DFT results

r2SCAN+rVV10 run on Rb2CoPt2S4 in C2/m finished: n-type DOS effective mass = 6.7 m_e, effective DOS Nc (T = 300 K) = 4.3e+20 cm^-3, splitting between the lowest CB and the next like-spin CB = 0.02 eV, hole effective mass mp* = 6.0 m_e, density of states effective mass of holes = 7.0 m_e, NV (300 K) = 4.7e+20 cm^-3
r2SCAN run on ZrN in P63/mmc finished: atomic volume = 12.1 Å³ per atom [experiment: ZrN (Fm-3m): volume 11.99 Å³/atom (diffraction)]
r2SCAN+U run on Na2CrCl4 in P21/c finished: average second-order on-site IFC of Na atoms = 29 N/m, average second-order on-site IFC of Cr atoms = 127 N/m, average second-order on-site IFC of Cl atoms = 62 N/m
r2SCAN+rVV10 run on Y6InSi2Se3 in C2/m finished: orbital-resolved DOS at EF for Y 4d (eV⁻¹ per Y atom) = 0.43, orbital-resolved DOS at EF for In 5s (eV⁻¹ per In atom) = 0.004, orbital-resolved DOS at EF for In 5p (eV⁻¹ per In atom) = 0.68, orbital-resolved DOS at EF for Si 3p (eV⁻¹ per Si atom) = 0.27, orbital-resolved DOS at EF for Se 4p (eV⁻¹ per Se atom) = 0.040
r2SCAN run on ordered NaGa0.5Al0.5O2 in I-4 finished: energy above the ground-state hull = 13 meV/atom, atomisation energy per atom = 4.92 eV per atom, mass density = 3.44 g cm⁻³
r2SCAN+rVV10 with HSE06 band edges run on anti-ThCr2Si2-type La2BiO2(101)/cubic CdS(111)A stack, fit 2 (remark: this method failed a lab check: a barrier's change between two metals on one substrate) finished: n-type Schottky barrier = 0.379 eV, p-type Schottky barrier = 1.73 eV
r2SCAN run on CsHgCdF6 in C2/m finished: formation energy from the elements = -2.08 eV per atom
r2SCAN run on Sc4SnC2Sb in P-6m2 finished: absolute value of eQV_zz/h at the antimony nucleus = 459 MHz, highest zero-field quadrupole resonance frequency of the Sb nuclei = 138 MHz
r2SCAN run on CsSbTeO6 in P312 finished: E(VB) − E(VB−1) = 0.06 eV
vdW-DF3-opt2 run on Cs3Au2Br in Immm finished: electron effective mass = 0.49 m_e
r2SCAN+rVV10 run on KCaAlTe3 in Cmcm finished: n-type DOS effective mass = 0.45 m_e, effective DOS Nc (T = 300 K) = 7.5e+18 cm^-3, energy separation between the two lowest conduction bands = 0.30 eV, hole effective mass mp* = 0.72 m_e, density of states effective mass of holes = 2.8 m_e, NV (300 K) = 1.2e+20 cm^-3
r2SCAN run on Li2In2SiS6 in Cc finished: specific heat at constant volume at 298 K = 0.517 J g⁻¹ K⁻¹
r2SCAN+rVV10 run on TaOBr3 in C2/m finished: electron effective mass = 4.60 m_e
rVV10 run on C12H8O4S4 in C2221, -1.2% (001) biaxial strain (remark: doubtful) finished: directionally averaged hole effective mass (harmonic mean) = 9.313 m_e
r2SCAN run on Zr4CoCu in P4/mcc finished: rigidity modulus = 17.0 GPa, modulus of elasticity in tension = 48.5 GPa, ν = 0.43, mass density = 7.21 g cm⁻³, bulk modulus = 112 GPa, universal anisotropy index (5G_V/GR + KV/KR − 6) = 2.5
r2SCAN+U run on LiMn(CO3)2 in P-1 finished: separation of the two highest valence bands in the VBM spin channel = 0.49 eV